Calculated properties

Ba3MgPt2O9 (barium magnesium platinum oxide) in P-3m1, No. 164 by r2SCAN → T_C 234 K, mean-field ordering temperature 327 K, Weiss temperature θ_W 327 K, total magnon bandwidth W_mag 347 meV
RbCoCrF6 in C2/m by r²SCAN+U → T_C 12 K, mean-field ordering temperature 26 K, Weiss temperature θ_W -33 K, total magnon bandwidth W_mag 6.4 meV
La2CoMnO6 in R-3 by r²SCAN+U → T_C 241 K, mean-field ordering temperature 355 K, Weiss temperature θ_W 355 K, total magnon bandwidth W_mag 135 meV, spin-wave stiffness 123 meV Å², exchange stiffness constant A_ex 2.5 pJ/m; vs measured: La2CoMnO6 (double perovskite, P21/c): Curie temperature = 220 K
Co2FeSnO6 in R3 by r2SCAN → T_C 184 K, mean-field ordering temperature 262 K, Weiss temperature θ_W -198 K, total magnon bandwidth W_mag 60 meV, spin-wave stiffness 340 meV Å², exchange stiffness constant A_ex 2.6 pJ/m
CsK2V3F12 (cesium potassium vanadium fluoride) in P-1, No. 2 by r²SCAN+U → T_C 4.8 K, mean-field ordering temperature 19 K, Weiss temperature θ_W 16 K, total magnon bandwidth W_mag 11 meV
rhombohedral chromium(III) chloride in R-3, No. 148 by r²SCAN+U+rVV10 → T_C 34 K, mean-field ordering temperature 63 K, Weiss temperature θ_W 63 K, total magnon bandwidth W_mag 20 meV, spin-wave stiffness 19 meV Å², exchange stiffness constant A_ex 0.25 pJ/m; vs measured: highest magnon energy = 8 meV (at 5 K, by inelastic neutron scattering, on a single crystal); CrCl3 (phase not stated): Curie temperature = 13 K (monolayer), Curie-Weiss temperature = 32.5 K (fit to data between 136 and 288 K, magnetic susceptibility)
YbNi2 intermetallic in Fd-3m, No. 227 by r2SCAN → T_C 103 K, mean-field ordering temperature 115 K, Weiss temperature θ_W 115 K, total magnon bandwidth W_mag 247 meV; vs measured: Curie temperature = 9 K (for Yb, of the Yb moments, by SQUID magnetometry, on a polycrystal)
SrCaNi4 intermetallic in F-43m, No. 216 by r2SCAN → T_C 61 K, mean-field ordering temperature 67 K, Weiss temperature θ_W 67 K, total magnon bandwidth W_mag 270 meV
Ba2SrBiO6 (barium strontium bismuth oxide) in R-3, No. 148 by r2SCAN → T_C 94 K, mean-field ordering temperature 121 K, Weiss temperature θ_W 121 K, total magnon bandwidth W_mag 521 meV
TiVO4 (titanium vanadium oxide) in P1, No. 1 by r²SCAN+U → T_C 32 K, mean-field ordering temperature 75 K, Weiss temperature θ_W 75 K, total magnon bandwidth W_mag 75 meV
Ca2ScCrO6 in P21/c by r²SCAN+U → T_C 51 K, mean-field ordering temperature 67 K, Weiss temperature θ_W 67 K, total magnon bandwidth W_mag 58 meV, spin-wave stiffness 155 meV Å², exchange stiffness constant A_ex 0.55 pJ/m
L12 TiCo3 in Pm-3m by r2SCAN → T_C 892 K, mean-field ordering temperature 1030 K, Weiss temperature θ_W 1030 K, total magnon bandwidth W_mag 749 meV